Calculated properties

At the DFT-HSE06 level, ilmenite-type MgGeO₃ shows a calculated largest gap near E_F of 5.925 eV and a calculated energy of the lowest unoccupied state relative to the highest occupied state of 5.925 eV. When MgGeO3 (Pbca) is measured, the optical gap is 5.68 eV (polycrystal, 295 K, diffuse reflectance). At the HSE06+D3(BJ) level, a Bi substitutional on Sn (site 1 of 3) in HfSn₃S₃Se₅ in No. 156 (sublattice concentration 1/9) (remark: doubtful) shows a calculated largest gap near E_F of 0.762 eV. At the DFT-HSE06 level, an Al substitutional on Mg in MgPbSe₂ in No. 160 (sublattice concentration 1/7) shows a calculated largest gap near E_F of 0.629 eV and a calculated energy of the lowest unoccupied state relative to the highest occupied state of 0.000 eV. At the DFT-HSE06 level, Hg₁₃Bi₂Se₉Te₆ in No. 1 (dopants far apart) shows a calculated largest gap near E_F of 0.651 eV and a calculated energy of the lowest unoccupied state relative to the highest occupied state of 0.000 eV. According to DFT-PBEsol, a neutral Fe vacancy in Ca2FeSbO6 in P21/c (40-atom cell) (remark: not the ground state; doubtful: the moment doesn't fit the electron count, so bands are partly filled on this k-mesh) has a calculated largest gap near E_F of 0.666 eV and a calculated energy of the lowest unoccupied state relative to the highest occupied state of 0.000 eV. At the mBJ level, a Te substitutional on Be in zinc-blende BeS (sublattice concentration 1/27) shows a calculated largest gap near E_F of 1.255 eV and a calculated energy of the lowest unoccupied state relative to the highest occupied state of 1.255 eV. As measured, undoped BeS (F-43m) has a band gap of 5.5 eV. At the DFT-r2SCAN level, a neutral F vacancy (site 3 of 3) in MgCoF5 in C2/c (28-atom cell) (remark: not the ground state) shows a calculated largest gap near E_F of 0.633 eV and a calculated energy of the lowest unoccupied state relative to the highest occupied state of 0.000 eV. At the r2SCAN+rVV10 level, a Mn substitutional on Ag in NaAg₃TiTe₄ in No. 215 (sublattice concentration 1/12) shows a calculated largest gap near E_F of 0.534 eV and a calculated energy of the lowest unoccupied state relative to the highest occupied state of 0.161 eV. According to DFT-PBEsol, CdHgZn2S4 in Pm has a calculated largest gap near E_F of 0.762 eV and a calculated energy of the lowest unoccupied state relative to the highest occupied state of 0.762 eV. At the DFT (LDA) level, rhombohedral perovskite LaGaO₃ shows a calculated largest gap near E_F of 3.555 eV and a calculated energy of the lowest unoccupied state relative to the highest occupied state of 3.555 eV. Experiment gives LaGaO3 (Pnma) a band gap of 4.4 eV. At the r2SCAN+D3(BJ) level, ZrBr₂I₂ in No. 15 shows a calculated largest gap near E_F of 2.388 eV and a calculated energy of the lowest unoccupied state relative to the highest occupied state of 2.388 eV. At the DFT-HSE06 level, N substituting for O in CaOF in C2/m (25% N) shows a calculated largest gap near E_F of 2.342 eV, a calculated energy of the lowest unoccupied state relative to the highest occupied state of 2.342 eV, a net spin magnetisation per cell of 1 μB and a largest atomic spin magnetic moment of 0.379 μB. At the HSE06+D3 level, Ga₉TeSe₅S₃ in No. 143 (dopants far apart) shows a calculated largest gap near E_F of 1.757 eV and a calculated energy of the lowest unoccupied state relative to the highest occupied state of 1.757 eV. According to DFT-HSE06, a Sb substitutional on As in Tl₂CuAsO₄ in No. 4 (sublattice concentration 1/4) has a calculated largest gap near E_F of 2.967 eV and a calculated energy of the lowest unoccupied state relative to the highest occupied state of 2.967 eV. According to r2SCAN+rVV10, an Ag substitutional on Pb (7-fold site) in Pb₃Zr₂TiO₉ in No. 8 (sublattice concentration 1/9) has a calculated largest gap near E_F of 2.788 eV and a calculated energy of the lowest unoccupied state relative to the highest occupied state of 0.420 eV. According to DFT (LDA), MgZn3S2Te2 in Pm has a calculated largest gap near E_F of 0.585 eV and a calculated energy of the lowest unoccupied state relative to the highest occupied state of 0.585 eV. According to DFT-r2SCAN, a Ge substitutional on Si in MnAlSi in No. 107 (sublattice concentration 1/16) has a calculated largest gap near E_F of 0.829 eV and a calculated energy of the lowest unoccupied state relative to the highest occupied state of 0.829 eV. According to PBEsol0, an Au substitutional on Ga (site 1 of 3) in Ga₇Te₁₀ in No. 155 (sublattice concentration 1/14) has a calculated largest gap near E_F of 0.877 eV and a largest atomic spin magnetic moment of 0.154 μB. At the DFT-HSE06 level, a neutral missing P atom (site 1 of 5) in Ga₃Al₅P₅As₃ in No. 8 (32 atoms per supercell) shows a calculated largest gap near E_F of 0.457 eV and a calculated energy of the lowest unoccupied state relative to the highest occupied state of 0.000 eV. At the DFT-r2SCAN level, a P substitutional on C in TiSiC₂ in No. 115 (dopant: P, 12.5%) shows a calculated largest gap near E_F of 0.275 eV and a calculated energy of the lowest unoccupied state relative to the highest occupied state of 0.000 eV. At the r2SCAN+D4 level, In₆GaAlN₈ in No. 8 shows a calculated largest gap near E_F of 0.597 eV and a calculated energy of the lowest unoccupied state relative to the highest occupied state of 0.597 eV. At the RS-DDH level, MgB4 in Pnma shows a calculated largest gap near E_F of 0.740 eV and a calculated energy of the lowest unoccupied state relative to the highest occupied state of 0.740 eV. At the DFT-r2SCAN level, neutral Cu at an interstitial site in TiSn₃S₄Se₄ in No. 5 (24 atoms per supercell) shows a calculated largest gap near E_F of 0.339 eV and a calculated energy of the lowest unoccupied state relative to the highest occupied state of 0.000 eV. At the DFT-HSE06 level, BaTiNiP₂ in No. 119 (remark: doubtful: the k-points may have missed a band edge, or a crossing of bands) shows a calculated largest gap near E_F of 0.469 eV and a calculated energy of the lowest unoccupied state relative to the highest occupied state of 0.469 eV.